Calculated properties

GGA-PBEsol gives ordered Ta₀.₅Nb₀.₅Mo₄ (P-1) a bulk modulus of 264 GPa. r²SCAN with spin–orbit coupling gives MgMnV₄O₁₂ (C2) a magnetic anisotropy constant of 0.039 MJ/m³, a magnetic anisotropy energy of 0.060 meV per magnetic atom, a magnetic anisotropy field of 0.41 T, a magnetic hardness parameter of 0.94, a bound on the energy product of 11 kJ/m³ and a spin magnetisation of 0.24 T. r²SCAN+rVV10 predicts that Zr₂Ni(211) on a Bi₂Se₃(0001) substrate (remark: this method failed a lab check: work of separation) has a work of separation of 3.06 J/m². r²SCAN predicts that Gd₅Si₃ (P6₃/mcm) has a formation energy of -0.73 eV per atom. r²SCAN predicts that Zr₃Al (P4₂/n) (spin-unpolarized) has a volume of 21.9 Å³ per atom. In experiments on Zr3Al (Pm-3m), the volume is 21.18 Å³/atom (diffraction). r²SCAN predicts that GaNb₃N₆ (Cm) has a volume of 12.4 Å³ per atom. r²SCAN+rVV10 gives HfNbSe₄ (P2/m) a quadrupole coupling size (Nb) of 44.4 MHz and a highest NQR line (Nb) of 7.34 MHz. r²SCAN+rVV10 gives Ag₃CuIn₄Te₈ (P-4) a vibrational free energy (50 K) of 18 meV/atom, a vibrational free energy (100 K) of 9 meV/atom, a vibrational free energy (200 K) of -22 meV/atom, a vibrational free energy (298 K) of -65 meV/atom, a vibrational free energy (600 K) of -240 meV/atom and a vibrational free energy (1000 K) of -533 meV/atom. r²SCAN gives Na₂SrCdCl₆ (Fm-3m) a formation energy of -1.89 eV per atom. HSE predicts that the Si 2p3/2 core level of Ag2CdSiS4 (Pmn21) has a binding energy from the valence band top of 100.34 eV. r²SCAN predicts that Y₂Pd₂Pt₄P (I4/mmm) has a nearest neighbours (Pt–P) of 2.29 Å, a nearest neighbours (Pd–P) of 2.30 Å and a nearest neighbours (Y–Pt) of 3.04 Å. PET-MAD-S 1.6 (machine-learned potential) gives CaTiF₆ (R-3m) a formation energy of -3.85 eV per atom.